Simulation summary

Crystal	Space group	System	Method	Remark	Result	measured
YAsS	Pnma	(100) surface	r2SCAN meta-GGA	-	surface ionization energy 5.3 eV	-
rhodonite (MnSiO3)	P-1	-	HSE06 hybrid DFT	-	computed least direct gap 4.31 eV	-
CdCl2-type NiI2	-	-	PBE+D3	in its own antiferromagnetic order	net magnetic moment 0.0 μB/atom	-
Ti2NbCN2	I4/mmm	-	HSE06 hybrid DFT	doubtful: it includes the strain energy of another functional's geometry	formation energy -1.4 eV/atom	-
Np2BaF11	Ima2	-	r2SCAN+U	-	formation energy -3.8 eV/atom	-
Fr3AlH6	Fm-3m	-	r2SCAN meta-GGA	-	mean electron effective mass 0.40 m_e	-
CaLa2Te3	P-3m1	+1.8% shear strain between [0001] and [1-100]	GGA-PBEsol	-	computed band gap 0.0 eV	-
MnP-type NiSi	Pnma	+2.25% uniaxial strain along [010]	r2SCAN meta-GGA	-	phonon-limited resistivity at 300 K 9 μΩ cm	unstrained NiSi (Pnma): resistivity 20.2 μΩ cm (293 K)
MnCs3F6	I4/mmm	-	HSE06 hybrid DFT	-	sizes of the largest moments within atomic spheres (Mn) 3.31 μB	-
Hg2Mg3O5	R-3m	-	HSE06 hybrid DFT	-	computed band gap 1.5 eV	-
Au2SrBaP2	Pmm2	2:2 superlattice	r2SCAN meta-GGA	-	mean distance from Ba to its 12 nearest neighbours 3.380 Å	-
Ga2InSc2N5	P-1	-	r2SCAN meta-GGA	-	lattice constant a 5.410 Å; lattice constant b 5.471 Å; lattice constant c 8.238 Å; density 6.258 g/cm³; mean distance to the nearest neighbour 2.146 Å	-
MoGe2	Pnma	dilute Rh impurity	r2SCAN meta-GGA	-	heat of solution of Rh 0.07 eV; heat of solution of Rh at saturation 1.19 eV; change of volume by one atom of Rh 0.2 Å³	-
Sn2Pt9Pd	P4/mmm	-	r2SCAN meta-GGA	-	reflectance (450 nm) 56 %; reflectance (550 nm) 62 %; reflectance (633 nm) 65 %; reflectance (650 nm) 65 %	-
AlTaTiC	P6_3mc	-	r2SCAN meta-GGA	-	mean Bader charge (Ti) 1.44 e; mean Bader charge (Ta) 1.05 e; mean Bader charge (Al) -0.48 e; mean Bader charge (C) -2.01 e	-
melt-quenched amorphous SnO2	-	arsenic at the tin position (As_{Sn})	HSE06 hybrid DFT	this method missed its lab check; a learned potential made the glass	standard deviation over sites of the vertical level above valence band (charge 0 to +1) 0.26 eV; standard deviation over sites of the vertical level above valence band (charge -1 to 0) 0.38 eV	-
WMoHfN3	Imm2	external pressure of 2.5 GPa	HSEsol	-	computed band gap 0.0 eV	-
6H-SiC (0001) covered by Mg2Cu	-	-	r2SCAN with HSE06 band edges	this method failed its lab check	electron barrier 1.29 eV; hole barrier 1.62 eV	-
GeO_x-layered amorphous SiO2/largely crystalline HfO2 stack	-	-	r2SCAN meta-GGA	a learned potential made the glass	threshold shift 0.011 V; added thickness 2.735 Å; energy per cation from its crystalline oxide 0.409 eV	-
GaAgRhIr	F-43m	-	GGA-PBEsol	-	lowest optical phonon at the zone centre (negative if imaginary) 128.7 cm⁻¹	-
VCu2RbS4	Ama2	-	r2SCAN meta-GGA	-	computed band gap 1.3 eV	band gap 1.45 eV (optical measurement)
Bi2TmO4I	P4/mmm	hole-type charge carriers	HSE06 hybrid DFT	-	Seebeck coefficient at 900 K (doping 1e+18 per cm³) 714 μV/K; Seebeck coefficient at 900 K (doping 1e+19 per cm³) 516 μV/K; Seebeck coefficient at 900 K (doping 1e+20 per cm³) 319 μV/K; Seebeck coefficient at 900 K (doping 1e+21 per cm³) 140 μV/K	-
Fr2NaInSb2	Ibam	-	r2SCAN+rVV10	-	quadrupole coupling size (Sb) 283 MHz; highest NQR line (Sb) 84.8 MHz	-
Bi3Th2Ca	Immm	-	r2SCAN+rVV10	-	volume 34 Å³/atom	-